Simulation summary

1. TaPtSe3Te (Cm): rev-vdW-DF2 mean atomic volume 23.4 A^3/atom
2. K3(SeO4)F (I4/mcm), negative charge carriers (e⁻): HSE06 + SOC peak τ-scaled power factor σS²/τ at 300 K 3.1 ×10¹⁰ W/(m K² s), peak τ-scaled power factor σS²/τ at 600 K 8.7 ×10¹⁰ W/(m K² s), peak τ-scaled power factor σS²/τ at 900 K 15 ×10¹⁰ W/(m K² s)
3. MgPd2Sb (Fm-3m): PBEsol + SOC plasma frequency 5.6 eV, rms Fermi velocity 0.79 ×10⁶ m/s, N_↑(EF) + N_↓(EF) 0.33 per eV per atom, total e–ph coupling constant 0.68, electron–phonon transport coupling constant λtr 0.81, phonon energy ħω where cumulative λtr(ω) reaches λtr/2 6.6 meV; vs measured: electron–phonon coupling constant 0.53 (polycrystal, by McMillan's formula, inverted McMillan formula)
4. CrMo4Ni intermetallic (P3m1), lattice parameters set to WMo4Ni values: PBEsol total magnetic moment per atom 0.13 Bohr magnetons per atom
5. francium copper chloride (FrCuCl4) (C2/c): r²SCAN+rVV10 E_hull 34 meV atom⁻¹, ρ 4.09 g/cc, energy of formation including the spin-orbit interaction -1.212 eV/atom
6. Li2TlReBr8 (P-1): r²SCAN+rVV10 total magnetic moment per atom 0.00 Bohr magnetons per atom
7. BaSn2O3 (C2/c), holes: HSE06 + SOC thermopower S with 1e+18 carriers/cm³ at 300 K 544 uV/K, thermopower S with 1e+19 carriers/cm³ at 300 K 346 uV/K, thermopower S with 1e+20 carriers/cm³ at 300 K 155 uV/K, thermopower S with 1e+21 carriers/cm³ at 300 K 32 uV/K
8. AuLi2 intermetallic (Immm): r2SCAN formation energy -0.48 eV/atom
9. millerite (NiS): r2SCAN stiffness matrix element C11 179 GPa, stiffness matrix element C12 22.9 GPa, stiffness matrix element C13 27.0 GPa, stiffness matrix element C33 186 GPa, stiffness matrix element C44 49.1 GPa, stiffness matrix element C14 -8.5 GPa
10. RbMg4P2Bi (P4/mmm): PET-OMat-S (machine-learned potential) (remark: without LO-TO splitting) highest-frequency Γ mode without LO–TO splitting 311 cm-1
11. Sc3PdPt2In3 intermetallic (P-62m), (11-21)-oriented surface, Pd termination above In: r2SCAN work function Φ 4.23 eV
12. Cs3AsTe3 (R3m): r²SCAN+rVV10 total magnetic moment per atom 0.00 Bohr magnetons per atom